Computed values

## Ga2SSeTe [Cm, No. 8], (010) facet, 3.9 Å thick layer
r²SCAN+D3(BJ)-ATM+SOC results
surface electron affinity: 3.37 eV

## alpha-boron [R-3m, No. 166], (0001) biaxial strain, ε = +1.2%
r²SCAN results
energy relative to the unstrained cell: 3.584 meV/atom
mean in-plane stress, positive in tension: 6.422 GPa

## Zr2InC MAX phase
r²SCAN+rVV10 results
lattice constant a: 3.354 Å
lattice constant c: 14.975 Å
expt.: a = 3.349 Å (powder, X-ray diffraction)

## gallium oxyhydroxide [P63mc, No. 186]
r²SCAN+rVV10 results
net moment: 0.00 μB/atom

## CdIn2SnAs4 [I-42m]
r²SCAN+rVV10 results
highest mode slope: 5.7 cm-1/GPa
highest mode Gruneisen parameter: 1.45
least Gruneisen parameter of modes from 50 cm-1: -0.6
bulk modulus: 59 GPa

## γ-CuI [F-43m]
PBEsol, with HSE06's band energies results
momentum relaxation time of holes: 41 fs
hole mobility from full matrix elements, along the best axis: 110 cm²/(V s)
size of the Seebeck coefficient with 10¹⁸ holes per cm³, by that model: 470 μV/K
holes' density-of-states mass on HSE06's bands: 0.98 mₑ
weighted electron mobility, the mobility times the density-of-states mass to the power 3/2: 46 cm²/(V s)
weighted hole mobility, the mobility times the density-of-states mass to the power 3/2: 110 cm²/(V s)

## LaY3(BO3)4 [R32, No. 155]
r²SCAN results
remark: signs depend on the cell's orientation
second-harmonic coefficient (d11): 2.42 pm/V

## Sc5Rh4Ga [P4/mmm, No. 123]
r²SCAN results
remark: metallic, and in good metals electrons carry most of the heat
bulk over shear modulus: 2.30
longitudinal sound speed: 5.49 km/s
transverse sound speed: 2.88 km/s
mean sound speed: 3.22 km/s
Debye temperature: 373 K
minimum lattice thermal conductivity: 0.95 W/(m K)